Simulation summary

Q: What does r2SCAN + SOC give for Ag3AsS4 in P-43n (remark: The undoped crystal's own electrons and holes change the coefficient by 10 μV/K or more up to 10¹⁸ per cm³ at 600 K and up to 10¹⁹ at 900 K, and the second set's often at heavier doping and lower temperature too. Those values, of which some even have their sign reversed, hang on the gap, and on giving electrons and holes the same relaxation time. r2SCAN usually makes a gap too narrow. HSE06 gives these bands a gap of 1.38 eV)?
A: The relaxation-time-normalized electrical conductivity of the undoped crystal at 600 K is 0.011 ×10¹⁸ per Ω m s and the relaxation-time-normalized electrical conductivity of the undoped crystal at 900 K is 0.17 ×10¹⁸ per Ω m s.

Q: What does r2SCAN+rVV10 and r2SCAN give for InHoBa2Se5 in Cmc21 (remark: signs depend on the cell's orientation)?
A: The piezoelectric constant e15 is 0.04 C/m2, the piezoelectric constant e24 is 0.12 C/m2, the piezoelectric constant e31 is 0.01 C/m2, the piezoelectric constant e32 is 0.26 C/m2 and the piezoelectric constant e33 is 0.07 C/m2.

Task: estimate the HSE06 result for F on S's site in GeS2 in I-42d.
Answer: (+1/0) defect level above the top of the valence band 1.91 eV, (+1/0) defect level below the bottom of the conduction band 1.79 eV, (0/-1) defect level above the top of the valence band 2.01 eV and (0/-1) defect level below the bottom of the conduction band 1.69 eV

Q: What does r2SCAN + SOC give for ZnMn7N2 in P4/mmm?
A: The mL(Zn) with spins along the c direction is -0.002 μB, the mL(N) with spins along the c direction is -0.002 μB, the orbital magnetic moment of zinc with spins along the a axis is -0.003 μB and the orbital magnetic moment of nitrogen with spins along the a axis is -0.001 μB.

Q: What does HSE06 give for BaNbF6 in P-1?
A: The calculated VBM–CBM gap is 2.35 eV.

Task: estimate the r2SCAN0 result for Sc2O3 in C2/m.
Answer: atomic volume 11.9 Å³/atom
Measurements on Sc2O3 (Ia-3) find a volume of 11.80 Å³/atom (diffraction).

Task: estimate the HSE12 result for IrNbSi in Pnma.
Answer: electronic density of states near the Fermi level (within about 0.4 eV) 0.167 states/eV per atom

Task: estimate the HSE06 result for Sr2AgInAsPH2 in R3m.
Answer: highest Γ-point phonon frequency without LO–TO splitting (HSE06) 924 cm-1, maximum IR mode intensity calculated with HSE06 4281 km/mol per formula unit, ΣI_IR/V (all modes, HSE06) 67.91 km/mol per Å³ and fraction of the total IR intensity in the strongest line (HSE06) 36 %

Task: estimate the r2SCANh result for CsBe2BO3F2 in R32 (remark: without LO-TO splitting).
Answer: highest Γ-point phonon frequency 1312 cm-1

Q: What does r²SCAN give for the 193Ir Mössbauer spectrum of Sn4Pd2Ir in R-3m?
A: The Ir isomer shift relative to Ir metal is -0.19 mm/s.

Task: estimate the r²SCAN result for Ca4Cu4SbAs3 in I4mm (at 10 GPa).
Answer: electronic density of states near the Fermi level (within about 0.4 eV) 0.097 states/eV per atom

Task: estimate the HSE06 result for C11H10N2O3 in P21/m.
Answer: calculated direct gap Eg^dir 2.88 eV and calculated band gap with SOC 2.73 eV

Q: What does r²SCAN give for In2ZnY6 in P-62m?
A: The indium 5p occupation number per atom is 2.6 and the barycentre of the filled part of the In 5p band referenced to the Fermi energy is -1.51 eV.

Q: What does r2SCAN+rVV10 give for hole self-trapping in Cd2MgTe3 in Cc (remark: no self-trapped carrier was found)?
A: The stabilisation energy of the self-trapped state is 0.00 eV.

Q: What does DD-RSH-CAM give for coesite (SiO2) in C2/c?
A: The onset of the high-absorption region (α ≥ 10/μm) is 12.00 eV, the reflectance (589 nm) is 3.667 %, the real part of the complex refractive index at 589 nm is 1.474, the k (589 nm) is 0.000, the real part of the complex refractive index at 193 nm is 1.527 and the k (193 nm) is 0.000.
Measurements on it find a refractive index of 1.6 (coesite, at 589 nm).

Q: What does r²SCAN give for Sn4Rh2Sr3 in C2/m?
A: The atomic volume is 27.3 Å³/atom.